formula	space group	case	lab value	method	remark	average linear thermal expansion coefficient at room temperature [ppm/K]	Grüneisen constant γ at room temperature	Cp at room temperature [J/(mol K)]	absolute entropy at 298.15 K [J/(mol K)]
antiperovskite Sc3SnC	-	-	-	PET-OMAD-S (machine-learned potential)	-	7.901	1.233	108.35	125.70
rock-salt MgS	Fm-3m	-	linear thermal expansion coefficient = 14.6 10⁻⁶/K (cubic), heat capacity = 45.6 J/(mol K) (298.15 K, evaluated compilation), standard entropy = 50.33 J/(mol K) (298.15 K)	PET-OMAD-S (machine-learned potential)	-	19.58	1.958	46.68	51.00
perovskite KZnF3	Pm-3m	-	linear thermal expansion coefficient = 15 10⁻⁶/K (295 K, X-ray diffraction)	GGA-PBEsol	-	15.55	1.339	115.05	150.25
Li4Al4Si3Ge	P-43m	-	-	GGA-PBEsol	-	11.87	1.129	257.6	255.8
B3 aluminum arsenide (AlAs)	-	under 1.5 GPa	AlAs (F-43m) at ambient pressure: Grüneisen parameter = 0.66 (high-temperature value, thermal expansion), heat capacity = 46 J/(mol K) (single crystal); AlAs (cubic, F-43m) at ambient pressure: standard entropy = 60.2 J/(mol K) (298 K); AlAs (sphalerite, F-43m) at ambient pressure: linear thermal expansion coefficient = 5.2 10⁻⁶/K (300 to 1100 K, mean, from lattice parameter data)	GGA-PBEsol	-	3.056	0.445	43.96	55.06
Cu2TlInSe4	I-4	-	-	GGA-PBEsol	-	6.798	0.751	192.72	330.08
sodium hydride (NaH)	Fm-3m	-	linear thermal expansion coefficient = 64 10⁻⁶/K (300 to 673 K), heat capacity = 36.39 J/(mol K) (298 K), standard entropy = 40 J/(mol K) (cubic, 298 K)	DFT-LDA	doubtful	31.17	1.202	34.46	36.32
FeSi	Pm-3m	-	FeSi (P213): linear thermal expansion coefficient = 13 10⁻⁶/K (298 K), heat capacity = 49.2 J/(mol K) (298 K), standard entropy = 46.02 J/(mol K)	GGA-PBEsol	-	8.935	2.039	42.88	38.64
zinc-blende GaSb	F-43m	-	linear thermal expansion coefficient = 6.1 10⁻⁶/K (cubic, single crystal, 300 K), Grüneisen parameter = 0.75 (high-temperature value, thermal expansion), heat capacity = 47.61 J/(mol K), standard entropy = 18.48 cal/(mol K) (298 K)	PET-OMAD-S (machine-learned potential)	-	6.646	0.689	47.88	78.66
beryllium telluride (BeTe)	F-43m	-	linear thermal expansion coefficient = 7.66 10⁻⁶/K (zinc blende, 300 K)	DFT-LDA	-	6.960	0.859	40.84	51.76
Ag3AuIn8	Pm-3m	-	-	GGA-PBEsol	-	20.67	2.081	308.0	564.2
ordered Na2Se0.5S0.5	P4/mmm	-	-	PET-OMAD-S (machine-learned potential)	-	28.30	1.349	73.86	105.57